Calculated properties

compound	symmetry	method	result	measured
LaUZn2Sb2O2	P4mm	DFT-r2SCAN	abs(C_Q) for Zn 3.42 MHz; max. NQR freq. (Zn) 0.955 MHz; electric field gradient V_zz at O 0.96 ×10²¹ V/m²; oxygen electric field gradient (EFG) asymmetry parameter 0.95; abs(C_Q) for O 0.594 MHz; max. NQR freq. (O) 0.158 MHz	-
SrCoP2O7	P21/c	r2SCAN+U	abs(C_Q) for Co 85.2 MHz; max. NQR freq. (Co) 16.7 MHz	-
Cs3La3CeS8	R-3m	r2SCAN+rVV10	abs(C_Q) for La 41.9 MHz; max. NQR freq. (La) 8.96 MHz; electric field gradient V_zz at Ce 8.36 ×10²¹ V/m²; cerium electric field gradient (EFG) asymmetry parameter 0.00	-
SrAg2GaSn	Imm2	DFT-r2SCAN	abs(C_Q) for Ga 4.73 MHz; max. NQR freq. (Ga) 2.61 MHz; electric field gradient V_zz at Sn -7.56 ×10²¹ V/m²; tin electric field gradient (EFG) asymmetry parameter 0.48	-
La2Mg3Pd2	C2/m	DFT-r2SCAN	abs(C_Q) for Pd 163 MHz; max. NQR freq. (Pd) 45.4 MHz	-
Hf2TiNi4Sb4	I-42m	DFT-r2SCAN	abs(C_Q) for Ti 2.59 MHz; max. NQR freq. (Ti) 0.556 MHz; electric field gradient V_zz at Ni 2.70 ×10²¹ V/m²; nickel electric field gradient (EFG) asymmetry parameter 0.94; abs(C_Q) for Ni 10.6 MHz; max. NQR freq. (Ni) 6.01 MHz	-
ordered Hf1.5Ti0.5Zn	P4/mmm	DFT-r2SCAN	abs(C_Q) for Zn 3.19 MHz; max. NQR freq. (Zn) 0.958 MHz	-
BaPdBi3	Pmn21	r2SCAN+rVV10	abs(C_Q) for Pd 35.4 MHz; max. NQR freq. (Pd) 10.6 MHz	-
LuMoO4Cl	P-1	DFT-r2SCAN	abs(C_Q) for Mo 1.97 MHz; max. NQR freq. (Mo) 0.581 MHz; electric field gradient V_zz at Cl 4.41 ×10²¹ V/m²; chlorine electric field gradient (EFG) asymmetry parameter 0.81; abs(C_Q) for Cl 8.71 MHz; max. NQR freq. (Cl) 4.81 MHz	-
Co2NiSb6	P-31m	DFT-r2SCAN	abs(C_Q) for Ni 9.49 MHz; max. NQR freq. (Ni) 4.75 MHz; electric field gradient V_zz at Sb 21.6 ×10²¹ V/m²; antimony electric field gradient (EFG) asymmetry parameter 0.21; abs(C_Q) for Sb 284 MHz; max. NQR freq. (Sb) 84.3 MHz	-
SrBiMn2O6	Cm	r2SCAN+U	abs(C_Q) for Bi 224 MHz; max. NQR freq. (Bi) 37.1 MHz; electric field gradient V_zz at Mn -0.45 ×10²¹ V/m²; manganese electric field gradient (EFG) asymmetry parameter 0.90; abs(C_Q) for Mn 3.61 MHz; max. NQR freq. (Mn) 0.970 MHz	-
LaMgPt2Al	I-4m2	DFT-r2SCAN	abs(C_Q) for Mg 1.65 MHz; max. NQR freq. (Mg) 0.496 MHz; electric field gradient V_zz at Al -0.54 ×10²¹ V/m²; aluminum electric field gradient (EFG) asymmetry parameter 0.00; abs(C_Q) for Al 1.91 MHz; max. NQR freq. (Al) 0.572 MHz	-
Sc2MgAl	P4/mmm	DFT-r2SCAN	abs(C_Q) for Mg 3.80 MHz; max. NQR freq. (Mg) 1.14 MHz; electric field gradient V_zz at Al -1.18 ×10²¹ V/m²; aluminum electric field gradient (EFG) asymmetry parameter 0.00; abs(C_Q) for Al 4.17 MHz; max. NQR freq. (Al) 1.25 MHz	-
Y2Fe2Ir3B4	Fmmm	DFT-r2SCAN	abs(C_Q) for B 1.03 MHz; max. NQR freq. (B) 0.561 MHz	-
RbNaLiBi	R3m	r2SCAN+rVV10	abs(C_Q) for Na 4.78 MHz; max. NQR freq. (Na) 2.39 MHz; electric field gradient V_zz at Li 0.197 ×10²¹ V/m²; lithium electric field gradient (EFG) asymmetry parameter 0.00; abs(C_Q) for Li 0.190 MHz; max. NQR freq. (Li) 0.095 MHz	-
BaCa2Zn	Cmcm	DFT-r2SCAN	abs(C_Q) for Ca 0.820 MHz; max. NQR freq. (Ca) 0.158 MHz; electric field gradient V_zz at Zn 3.04 ×10²¹ V/m²; zinc electric field gradient (EFG) asymmetry parameter 0.71; abs(C_Q) for Zn 8.97 MHz; max. NQR freq. (Zn) 2.49 MHz	-
Zr6BAs2	P-62m	DFT-r2SCAN	abs(C_Q) for As 4.40 MHz; max. NQR freq. (As) 2.20 MHz	-
2H-vanadium disulfide	P63/mmc	r2SCAN+rVV10	abs(C_Q) for S 8.65 MHz; max. NQR freq. (S) 4.32 MHz	-
KPuGeO5	C2/c	r2SCAN+U	abs(C_Q) for Ge 7.00 MHz; max. NQR freq. (Ge) 1.14 MHz	-
CsRbMgBr4	P21/m	r2SCAN+rVV10	abs(C_Q) for Rb 10.1 MHz; max. NQR freq. (Rb) 5.29 MHz; electric field gradient V_zz at Mg -0.37 ×10²¹ V/m²; magnesium electric field gradient (EFG) asymmetry parameter 0.98; abs(C_Q) for Mg 1.79 MHz; max. NQR freq. (Mg) 0.476 MHz	-
Zn2MnSbO6	P1	r2SCAN+U	abs(C_Q) for Sb 116 MHz; max. NQR freq. (Sb) 34.8 MHz	-
BaSrCdBiSb	Cmc21	r2SCAN+rVV10	abs(C_Q) for Sr 21.4 MHz; max. NQR freq. (Sr) 3.56 MHz; electric field gradient V_zz at Cd -4.38 ×10²¹ V/m²; cadmium electric field gradient (EFG) asymmetry parameter 0.66; electric field gradient V_zz at Bi -48.4 ×10²¹ V/m²; bismuth electric field gradient (EFG) asymmetry parameter 0.82	-
BaScBS4	P21/m	DFT-r2SCAN	abs(C_Q) for Sc 17.6 MHz; max. NQR freq. (Sc) 3.51 MHz; electric field gradient V_zz at B 0.24 ×10²¹ V/m²; boron electric field gradient (EFG) asymmetry parameter 0.22; abs(C_Q) for B 0.239 MHz; max. NQR freq. (B) 0.121 MHz	-
BaTiSe2S	P4/mmm	r2SCAN+rVV10	abs(C_Q) for Ti 20.0 MHz; max. NQR freq. (Ti) 4.28 MHz; electric field gradient V_zz at Se 11.1 ×10²¹ V/m²; selenium electric field gradient (EFG) asymmetry parameter 0.36; electric field gradient V_zz at S 2.07 ×10²¹ V/m²; sulfur electric field gradient (EFG) asymmetry parameter 0.00	-
La7MgNi2	P4/mbm	DFT-r2SCAN	abs(C_Q) for Ni 24.5 MHz; max. NQR freq. (Ni) 12.7 MHz	-
La3PtCu2In3	P-62m	DFT-r2SCAN	abs(C_Q) for Cu 37.1 MHz; max. NQR freq. (Cu) 18.5 MHz; electric field gradient V_zz at In 5.30 ×10²¹ V/m²; indium electric field gradient (EFG) asymmetry parameter 0.44; abs(C_Q) for In 99.0 MHz; max. NQR freq. (In) 16.2 MHz	-
SrSO4	P6422	DFT-r2SCAN	abs(C_Q) for S 0.199 MHz; max. NQR freq. (S) 0.100 MHz; electric field gradient V_zz at O 13.3 ×10²¹ V/m²; oxygen electric field gradient (EFG) asymmetry parameter 0.06; abs(C_Q) for O 8.25 MHz; max. NQR freq. (O) 2.47 MHz	SrSO4 (Pnma): quadrupole coupling 1.31 MHz (for S, for ³³S, by solid-state NMR)
C10H10Cl4I2N2O2U	C2/m	r2SCAN+rVV10	abs(C_Q) for I 2002 MHz; max. NQR freq. (I) 597 MHz	-
Mg3Al4Ge2	P-62m	DFT-r2SCAN	abs(C_Q) for Ge 6.85 MHz; max. NQR freq. (Ge) 1.14 MHz	-
Sr2Ni2In	Immm	DFT-r2SCAN	abs(C_Q) for Ni 2.78 MHz; max. NQR freq. (Ni) 1.45 MHz; electric field gradient V_zz at In 5.55 ×10²¹ V/m²; indium electric field gradient (EFG) asymmetry parameter 0.70; abs(C_Q) for In 104 MHz; max. NQR freq. (In) 16.6 MHz	-
Li3TeS3Br	R3m	DFT-r2SCAN	abs(C_Q) for Br 33.2 MHz; max. NQR freq. (Br) 16.6 MHz	-
Sr2PdPtO6	R-3	DFT-r2SCAN	abs(C_Q) for O 10.7 MHz; max. NQR freq. (O) 3.11 MHz	-